formula  space group  system  theory  remark  result  experiment
amorphous Al₂₁.₉Hf₁₁.₃Ta₃.₃O₆₃.₆  -  -  r²SCAN+rVV10  a learned potential made the glass; this method failed its lab check; its conductivities tend to be low  Allen-Feldman thermal conductivity (600 K) 1.13 W/(m K)  -
indium monosulfide  R3m  temp. 600 K  r²SCAN+rVV10  -  lattice thermal conductivity (a) 6.7 W/(m K); lattice thermal conductivity (b) 6.7 W/(m K); lattice thermal conductivity (c) 1.0 W/(m K)  -
Ga2NP  R3m  -  BEEF-vdW  without LO-TO splitting  highest zone-center phonon 595 cm-1  -
PbSnO₃/LaGa₀.₅Y₀.₅O₃ heterostructure, strained to PbSnO₃ (001)  -  -  a dielectric-dependent hybrid+SOC  -  hole barrier from the first layer into the second 0.720 eV; calculated first layer's gap 3.003 eV; calculated second layer's gap 6.668 eV  -
InGaZnO4  P2/m  Si on Ga's site next to a vacancy of In, an ordered alloy  r2SCAN  Si_Ga–v_In(0) can rearrange into a lower defect; Si_Ga–v_In can rearrange into a lower defect  metastable transition level above valence band (0/-1) 0.19 eV  -
SrAu₂Sn  Pnma  119Sn Mössbauer spectroscopy  r2SCAN  -  isomer shift against CaSnO3 or SnO2 (Sn) 1.90 mm/s; quadrupole splitting (Sn) -0.62 mm/s; field gradient Vzz (Sn) 7.04 ×10²¹ V/m²; field gradient's asymmetry (Sn) 0.66  -
beryllium diphosphide  C2/c  -  r2SCAN  -  volume 15.8 Å³/atom  -
Ti₆Sb₂N  P-3m1  -  r2SCAN  -  interband ε2 (3 eV) 11; interband ε2 (5 eV) 11  -
Er₂Rh₃Si  R-3m  -  r2SCAN  -  colour CIELAB (L*) 80; colour CIELAB (a*) 1; colour CIELAB (b*) 2; colour CIELAB (C*) 2  -
ordered Hf₀.₅Ti₀.₅S₂  P2/m  -  r²SCAN+rVV10  -  mean Bader basin volume (Hf) 11.8 Å³; mean Bader basin volume (Ti) 8.8 Å³; mean Bader basin volume (S) 26.1 Å³  -
YNbCo₂Sb₂  Pmn2₁  -  r2SCAN  -  electron effective mass 1.50 m_e  -
zinc silicate-III  -  -  r2SCAN  -  electronic permittivity 3.00; ionic permittivity 3.45; refractive index 1.73; birefringence 0.016; reflectance below the gap 0.072; electronic polarisability 8.28 Å³ per formula unit  Zn2SiO4 (rhombohedral, R-3): size of the birefringence = 0.02; Zn2SiO4 (willemite, R-3): refractive index = 1.691 (at 589 nm)
KTiSnCl₆  C2/c  -  r²SCAN+U+rVV10  -  site moments (Ti) 0.84 μB  -
LaMnRhO4  P4/nmm  -  r²SCAN+U  the magnetic order is undecided  magnetic moment 0.63 μB/atom  -
cubic perovskite magnesium metastannate  -  -  r2SCAN  -  shear modulus 80 GPa; Young's modulus 209 GPa  -
magnesium sesquicarbide  Pnnm  -  r2SCAN  -  formation energy -0.01 eV/atom  formation enthalpy = 79.5 kJ/mol (298 K)
Hg₀.₂₅Mg₀.₇₅Se₀.₈₁₂₅Te₀.₁₈₇₅/Hg₀.₁₂₅Zn₀.₈₇₅Se₀.₁₈₇₅Te₀.₈₁₂₅ heterostructure, strained to GaSb (001)  -  -  HSE06+SOC  -  electron barrier from the first layer into the second 0.338 eV; hole barrier from the first layer into the second -0.839 eV; calculated first layer's gap 1.966 eV; calculated second layer's gap 1.465 eV  -
ZrCuSn2  P4/nmm  -  PBEsol+SOC  -  resistivity rise at 300 K 0.35 % per K; resistivity at 77 K 5.5 μΩ cm; resistivity of 8nm wire along best of three axes at 300 K 45 μΩ cm; current weighted mean free path at 300 K 5.7 nm; Drude lifetime at 300 K 9.1 fs; electronic thermal conductivity by Wiedemann Franz at 300 K 24 W/(m K)  -
P63mc AlN(0001)A on 4H SiC(0001)B, fit 4  -  -  r²SCAN+rVV10  -  work of separation 7.23 J/m²; shortest distance across 1.89 Å; interface dipole -0.439 eV  -
Ag2NiRhO4  P2/m  -  r2SCAN  -  Curie temperature 190 K; mean field temperature 245 K; magnon bandwidth 334 meV  -
Fe2CoNiB4  Cm  -  RPA@PBEsol  doubtful: it includes the strain energy of another functional's geometry  energy relative to the Amm2 order 2.536 meV/atom  -
BaY₂CoO₅  Pnma  -  r²SCAN+U  -  field gradient Vzz (Ba) 10.4 ×10²¹ V/m²; field gradient's asymmetry (Ba) 0.02; quadrupole coupling size (Ba) 59.2 MHz; highest NQR line (Ba) 29.6 MHz; field gradient Vzz (Co) 9.60 ×10²¹ V/m²; field gradient's asymmetry (Co) 0.54  -
V₃Rh₂  I4/mmm  -  r2SCAN  -  formation energy -0.30 eV/atom  -
Y₂Rh₃PdIn₂  P3m1  -  r2SCAN  -  absorption of a small sphere in water (400 to 700 nm) 19 μm²/μm³; absorption of a small sphere in water (700 to 1350 nm) 5.5 μm²/μm³  -
LiAc₂BiO₆  P2₁/c  -  r2SCAN  -  hole mass (along b) 1.4 m_e; hole mass (at 17° from the normal to the bc plane) 1.9 m_e; hole mass (at 17° from c) 2.9 m_e  -
BeZnPb₂As₄  I-4  temperature: 300, mass of: Pb, mass: 72.6  Boltzmann equation in r²SCAN, with Pb's mass set to 72.6  without scattering by electrons  lattice thermal conductivity along b at 300 K by the Boltzmann equation in r2SCAN, with one element's mass changed 15.16 W/(m K); lattice thermal conductivity along c at 300 K by the Boltzmann equation in r2SCAN, with one element's mass changed 13.38 W/(m K)  -
Li₃MnU₃S₈  R-3m  -  r2SCAN  -  sizes of spin moments (with spin-orbit coupling, Mn) 4.37 μB; sizes of spin moments (with spin-orbit coupling, U) 2.02 μB; net spin moment (with spin-orbit coupling) 11.66 μB per formula unit  -
In₇S₁₀  R32  temp. 300 K  r²SCAN+rVV10  -  lattice thermal conductivity within one 100 nm grain (a) 0.58 W/(m K); lattice thermal conductivity within one 100 nm grain (b) 0.58 W/(m K); lattice thermal conductivity within one 100 nm grain (c) 1.0 W/(m K)  -
TiHg₂Cd  P4/mmm  -  r2SCAN  -  mean interband ε2 from 800 to 2500 nm 22  -
YMgLa₂  Fm-3m  -  MS-PBEl  -  formation energy 0.02 eV/atom  -
AuAlSiSe₄  I-4  -  HSE06  without LO-TO splitting  highest zone-center phonon 428 cm-1  -
β′-molybdenum(VI) oxide  P2₁/c  at p = 1.5 GPa  HSE06  -  calculated smallest direct gap 2.978 eV  MoO3 (orthorhombic alpha-MoO3, Pnma): smallest direct gap = 3.2 eV (nanostructure, diffuse reflectance spectroscopy)